| Compound | Space group | Case | measured | Theory | Remark | Result |
|---|---|---|---|---|---|---|
| Cs2KAlSb2 | Ibam | - | - | r2SCAN+rVV10 | - | 5p-projected electron count per Cs site in the occupied bands 6.0; normalized first moment of the occupied Cs 5p projected density of states about the VBM -9.72 eV; 3p-projected electron count per K site in the occupied bands 6.0; normalized first moment of the occupied K 3p projected density of states about the VBM -14.82 eV; 3p-projected electron count per Al site in the occupied bands 2.0; 5s-projected electron count per Sb site in the occupied bands 1.6 |
| Rh₆YGe₄ | P6̄m2 | - | - | r2SCAN meta-GGA | - | formation energy from the elements -0.8 eV per atom |
| clinopyroxene MgGeO3 | C2/c | - | MgGeO3 (phase not stated): formation enthalpy = -1208.3 kJ/mol (298 K) | HSE06 hybrid DFT | - | formation energy from the elements -2.2 eV per atom |
| Zn₂Ni₂Sr | I4/mmm | - | - | r2SCAN meta-GGA | - | unscreened plasma frequency 4.17 eV; RMS Fermi velocity 4.85 ×10⁵ m/s; ρ·λ 15.2 ×10⁻¹⁶ Ω m²; smallest intraband plasma frequency 3.61 eV; ωp,max 4.43 eV; electrical resistivity times electron mean free path (ρ·λ) for transport along the best axis 14.2 ×10⁻¹⁶ Ω m² |
| Ga₅Ni₂Zr₄ | P2/m | - | - | r2SCAN meta-GGA | - | shortest Ni–Ni bond length 2.47 Å; distance between the nearest nickel and gallium atoms 2.55 Å; distance between the nearest zirconium and nickel atoms 2.63 Å; shortest Ga–Ga bond length 2.65 Å |
| ordered Hg₀.₅Zn₀.₅SnSb₂ | I4̄ | - | - | r2SCAN+rVV10 | - | 16 component of the elastic stiffness tensor in Voigt notation 0.1 GPa |
| Ga₃Co₄Ge | Im3̄m | - | - | r2SCAN meta-GGA | - | modulus of elasticity in shear 84 GPa; Young's modulus (Y) 219 GPa |
| PtCuZn2 | I4/mmm | - | - | r2SCAN meta-GGA | - | interband ε2 at 0.5 eV 34; interband ε2 at 0.75 eV 31; interband ε2 at 1 eV 36; interband ε2 at 1.25 eV 23; interband ε2 at 1.5 eV 15; interband ε2 at 2 eV 8.8 |
| rock-salt BaS | Fm-3m | at 600 K | - | r2SCAN+rVV10 | - | percentage ratio of third-order to harmonic forces under classical thermal sampling 26; Γ_4ph as a percentage of Γ_total for heat-carrying phonons 19; percentage of lattice thermal conductivity from wave-like tunnelling 2 |
| CaTl₂K₃O₆ | C2/m | - | - | HSE06 hybrid DFT | - | theoretical bandgap energy 0.6 eV |
| InAgTe₂ | I4̄2d | - | - | r2SCAN + spin-orbit coupling | The undoped crystal's own electrons and holes change the coefficient by 10 μV/K or more up to 10¹⁸ per cm³ at 600 K and up to 10¹⁹ at 900 K, and the second set's often at heavier doping and lower temperature too. Those values, of which some even have their sign reversed, hang on the gap, and on giving electrons and holes the same relaxation time. r2SCAN usually makes a gap too narrow. HSE06 gives these bands a gap of 0.79 eV | intrinsic S at 300 K -518 μV K⁻¹; intrinsic S at 600 K -258 μV K⁻¹; intrinsic S at 900 K -169 μV K⁻¹ |
| FeSe | P6₃/mmc | - | volume = 17.06 Å³/atom (diffraction) | DFT-LDA | doubtful: it relaxed to a cell whose proportions differ from the given one's by over 8% | mean atomic volume 13 A^3/atom |
| Ba2LaNpO6 | P21/c | - | - | r2SCAN meta-GGA | - | net spin moment 0.0 Bohr magnetons per atom |
| C₂₀H₃₂O₆ | C2 | - | - | HSE06 hybrid DFT | - | theoretical bandgap energy 5.5 eV |
| sanguite (CuKCl₃) | - | - | - | r2SCAN meta-GGA | - | 11 component of the elastic stiffness tensor in Voigt notation 25.1 GPa; 12 component of the elastic stiffness tensor in Voigt notation 10.9 GPa; 13 component of the elastic stiffness tensor in Voigt notation 13.2 GPa; 22 component of the elastic stiffness tensor in Voigt notation 38.9 GPa; 23 component of the elastic stiffness tensor in Voigt notation 15.5 GPa; 33 component of the elastic stiffness tensor in Voigt notation 27.2 GPa |
| K5NpO5 | C2 | - | - | r2SCAN meta-GGA | - | mean atomic volume 20 A^3/atom |
| Zn₂₀Fe₂Zr | Fd3̄m | (111) surface plane, terminated by Zr over 3 Zn and, on the other side, terminated by 3 Zn over 3 Zn and 6 Zn | - | r2SCAN meta-GGA | - | mean surface excess energy per unit area 1.33 J/m2; mean tensile surface stress averaged over in-plane directions 1.2 N/m |
| La4Ti3O12 | R-3 | - | optical gap = 3.9 eV (at an unstated temperature, from a diffuse-reflectance Tauc plot, on a powder) | HSE06 hybrid DFT | - | theoretical bandgap energy 4.6 eV |
| NiTaTi | Fmmm | - | - | r2SCAN meta-GGA | - | shortest Ni–Ni bond length 2.43 Å; distance between the nearest titanium and nickel atoms 2.56 Å; distance between the nearest tantalum and nickel atoms 2.63 Å |
| SrP₆N₁₂H₄ | Fmm2 | - | - | r2SCAN shifted to the HSE06 gap | - | na(589 nm) 1.91; index of refraction for b-polarized light (589 nm) 1.89; c-axis refractive index at 589 nm 1.92 |
| FeGeAsO | Pmc2₁ | - | - | r2SCAN meta-GGA | - | largest on-site spin moment (sphere-integrated) 3.25 μB; energy of the lowest competing magnetic order relative to the lowest altermagnetic order -177 meV per magnetic atom |
| AlNiHo | P6̄2m | - | - | r2SCAN meta-GGA | - | formation energy from the elements -0.6 eV per atom |
| LaAu2Zn2 | I4/mmm | - | - | AM05 | - | N(E) within ~0.2 eV of EF 0.522 states/eV per atom |
| Rh₃Cr₂ | I4/mmm | - | - | r2SCAN meta-GGA | - | reflectivity at 450 nm 61 %; reflectivity at 550 nm 64 %; reflectivity at 633 nm 70 %; reflectivity at 650 nm 71 % |